Task: estimate the r2SCAN with HSE06 band edges result for the CoAl–InAlAs₂(110) interface (remark: this method failed a lab check: a barrier's change between two contacts on one III–V crystal; this method failed a lab check: a barrier's change between two nitrides or other such compounds on Si or Ge).
Answer: n-SBH 0.52 eV and p-SBH 0.84 eV

Q: What does DFT-PBEsol give for trigonal RbGaPH in P3m1, #156 (remark: without LO-TO splitting)?
A: The highest Γ-point phonon frequency is 1601 cm^-1.

Task: estimate the Boltzmann equation in PET-OMat, on a structure that the potential relaxed and DFT didn't result for rhombohedral SrNi₄O₈ in R-3m, #166 (temperature: 300, grain: 50) (remark: without scattering by spins).
Answer: average phonon thermal conductivity at 300 K from Boltzmann transport with an ML potential 6.15 W/(m·K), BTE-calculated κ_latt in the direction of easiest heat flow at 300 K (ML interatomic potential) 7.32 W/(m·K), Boltzmann-transport lattice thermal conductivity κ_l along the poorest-conducting direction at 300 K from a machine-learned force field 3.83 W/(m·K), anisotropy factor κ_lat(max)/κ_lat(min) at T = 300 K from the BTE with MLIP force constants 1.91, average lattice thermal conductivity without isotope scattering at 300 K from the Boltzmann transport equation with a machine-learned interatomic potential 6.25 W/(m·K) and a-axis lattice thermal conductivity at 300 K (BTE, machine-learned potential) 7.32 W/(m·K)

Task: estimate the vdW-DF3-opt2 result for monoclinic ordered Mg₀.₅Zn₀.₅Se₀.₂₅Te₀.₇₅ in Cm, #8.
Answer: formation enthalpy -0.70 eV/atom

Task: estimate the r2SCAN+rVV10 result for BiSc6Te5 in C2/m.
Answer: unscreened Drude plasma frequency ħω_p 4.08 eV, minimum unscreened ħω_p over polarizations 3.73 eV, lowest plasmon energy ħω_pl 16.87 eV, opaque-surface solar absorptance α_sol 55 %, visible light transmittance of a 10 nm film 57 % and hyperbolic bandwidth 0.00 eV

Q: What does hybrid DFT (HSE06) give for tetragonal ordered AuGa₀.₅Al₀.₅S₂ in I-4, #82?
A: The computed band gap is 1.47 eV.

Task: estimate the r2SCAN with HSE06 band edges result for the zinc vacancy (V(Zn)) in orthorhombic ordered Cd₀.₅Zn₀.₅S in Pna2₁, #33 (under the most favorable growth conditions for the defect).
Answer: defect formation energy of the +4 charge state for E_F at the valence band edge 1.46 eV, defect formation energy of the +2 charge state for E_F at the valence band edge 1.08 eV, defect formation energy of the +1 charge state for E_F at the valence band edge 2.01 eV, defect formation energy of the 0 charge state for E_F at the valence band edge 2.50 eV, defect formation energy of the -1 charge state for E_F at the valence band edge 3.23 eV and defect formation energy of the -2 charge state for E_F at the valence band edge 4.50 eV

Task: estimate the rev-vdW-DF2 result for a lead-for-copper substitution (Pb(Cu)) in tetragonal CuHg₂GaTe₄ in I-42m, #121 (site fraction 1/4) (remark: doubtful: it includes the strain energy of another functional's geometry).
Answer: substitutional energy 0.82 eV

Q: What does vdW-DF2 give for trigonal TaNb₂Si₃C₆ in P3m1, #156?
A: The electronic DOS in a window of about ±0.4 eV centered on the Fermi energy is 0.330 states/eV per atom.

Task: estimate the DFT (r2SCAN) result for monoclinic CaAsP in C2, #5.
Answer: dE_g/dP -42.6 meV/GPa, computed slope of E_g versus the natural logarithm of volume 1.77 eV, computed rate of change of the minimum vertical gap with the natural logarithm of volume 0.89 eV and bulk modulus B 41.6 GPa

Q: What does r2SCAN+D3(BJ) give for BiSe2 in P-1 (at 3 GPa) (remark: doubtful)?
A: The effective mass of electrons is 0.16 m_0.

Task: estimate the DFT (r2SCAN) result for hexagonal CaPt₄Al₆ in P-6m2, #187.
Answer: 5d orbital population per Pt atom (occupied states) 9.1, mean energy of the filled platinum 5d states measured from the Fermi level -4.12 eV, 3p orbital population per Al atom (occupied states) 2.2 and mean energy of the filled aluminum 3p states measured from the Fermi level -4.00 eV

Task: estimate the r2SCAN+SOC result for monoclinic HfPt₂S₂Se₄ in Cm, #8 (remark: doubtful: it includes the strain energy of another functional's geometry).
Answer: formation enthalpy -0.82 eV/atom

Q: What does DFT (r2SCAN) give for α-NiS in P63/mmc?
A: The average net Bader charge per Ni atom is 0.81 e and the average net Bader charge per S atom is -0.81 e.

Task: estimate the DFT (r2SCAN) result for tetragonal La₂Ru₃PtGe₄ in P-4m2, #115.
Answer: abs. cross section per particle volume (small sphere in water, 400–700 nm) 15 μm²/μm³ and abs. cross section per particle volume (small sphere in water, 700–1350 nm) 7.2 μm²/μm³

Q: What does r2SCAN+rVV10 give for monoclinic Rb₂NpPu₂S₆ in C2/m, #12?
A: The mean atoms-in-molecules (AIM) basin volume for Rb is 28.9 Å³, the mean atoms-in-molecules (AIM) basin volume for Np is 19.4 Å³, the mean atoms-in-molecules (AIM) basin volume for Pu is 20.6 Å³ and the mean atoms-in-molecules (AIM) basin volume for S is 33.3 Å³.

Task: estimate the r2SCAN+rVV10 result for C26H32N2O13 in C2.
Answer: effective mass of electrons 2.60 m_0

Q: What does hybrid DFT (HSE06) give for the (11-20) trigonal CsYSnCl₆ surface in P312, #149 (film thickness 10.8 Å)?
A: The surface ionization potential (IP) is 7.01 eV.

Q: What does DFT (r2SCAN) give for monoclinic Ca₃Ge₂P₄ in P2₁/c, #14?
A: The b-axis hole effective mass is 0.55 m_0, the hole mass 14° off [101] is 0.58 m_0 and the hole mass 14° off [10−1] is 1.1 m_0.

Q: What does r2SCAN+U+rVV10 give for rhombohedral KLi₂VCl₆ in R-3, #148?
A: The effective mass of conduction electrons within the a–b plane is 9.4 m_0 and the effective electron mass in the c direction is 25 m_0.

Q: What does EAM (force field) give for orthorhombic Fe₅Co₅PtNi in Imm2, #44 (+0.5% (001) biaxial strain)?
A: The V/N is 11.4 Å3/atom.

Q: What does DFT (r2SCAN) give for La2AgSn8 in P4/mmm?
A: The 5s orbital population per Sn atom (occupied states) is 1.6, the mean energy of the filled tin 5s states measured from the Fermi level is -6.99 eV, the 5p orbital population per Sn atom (occupied states) is 2.4 and the mean energy of the filled tin 5p states measured from the Fermi level is -2.82 eV.

Q: What does DFT (r2SCAN) give for orthorhombic SrPdCu₂ in Pmmn, #59?
A: The unscreened Drude plasma frequency ħω_p is 4.38 eV, the minimum unscreened ħω_p over polarizations is 2.84 eV, the lowest plasmon energy ħω_pl is 6.84 eV, the LSPR quality factor −ε′/ε″ (λ = 633 nm) is 0.38, the opaque-surface solar absorptance α_sol is 40 % and the visible light transmittance of a 10 nm film is 40 %.

Q: What does DFT (r2SCAN) give for orthorhombic Ti₂NbP in Cmcm, #63 (remark: metallic, and in good metals electrons carry most of the heat)?
A: The bulk-to-shear modulus ratio is 1.89, the longitudinal speed of sound is 7.09 km/s, the transverse elastic wave velocity v_t is 3.95 km/s, the Debye-averaged speed of sound is 4.40 km/s, the T_Debye is 524 K and the minimum lattice thermal conductivity is 1.3 W/(m·K).

Task: estimate the r2SCAN + spin-orbit coupling result for CoPd in Pmma.
Answer: orbital magnetic moment of cobalt with spins along c 0.085 μB and Co orbital moment for magnetization along the b axis 0.087 μB

Task: estimate the r2SCAN+rVV10 result for amorphous Ge₀.₂₉Sb₀.₁₈S₀.₅₃ (remark: a learned potential made the glass).
Answer: ρ 3.83 g/cm^3

Q: What does r2SCAN+rVV10 give for monoclinic ordered ZrTe₀.₂₅S₂.₇₅ in Pm, #6?
A: The V/N is 21.9 Å3/atom.

Q: What does r2SCAN+rVV10 give for monoclinic Cs₂SnS₃ in C2/m, #12?
A: The mean atoms-in-molecules (AIM) basin volume for Cs is 39.8 Å³, the mean atoms-in-molecules (AIM) basin volume for Sn is 19.0 Å³ and the mean atoms-in-molecules (AIM) basin volume for S is 38.2 Å³.

Q: What does r2SCAN+U give for orthorhombic CaNiMoO(PO₄)₂ in Pnma, #62?
A: The effective valence band density of states (300 K) is 1.7e+20 per cm³, the energy separation to the next valence band of the same spin is 0.00 eV and the absolute energy difference between the majority- and minority-spin VBMs is 1.38 eV.

Q: What does hybrid DFT (HSE06) give for hexagonal ZrNiSn in P6₃mc, #186?
A: The computed band gap is 0.00 eV.
Experimentally, ZrNiSn (F-43m) has a band gap of 0.46 eV (activation of high-temperature resistivity).

Task: estimate the r2SCAN on a learned potential's paths result for rhenium vacancy migration in hcp Re (path: the easiest).
Answer: activation barrier for hopping 1.09 eV

Task: estimate the hybrid DFT (HSE06) result for substitutional Al on the Si site at the Ti(0001)/4H-SiC(0001) interface (3.05×10¹⁴ atoms/cm²) (remark: a lone dopant may differ; an idealized interface; the same calculation in r2SCAN failed its lab check on Si and Ge).
Answer: E(X_Si, interior of 4H-SiC) − E(X, main interface site) 1.22 eV and relative energy of the substitutional impurity on the Si site in the third atomic layer of 4H-SiC, referenced to the main interface site 0.00 eV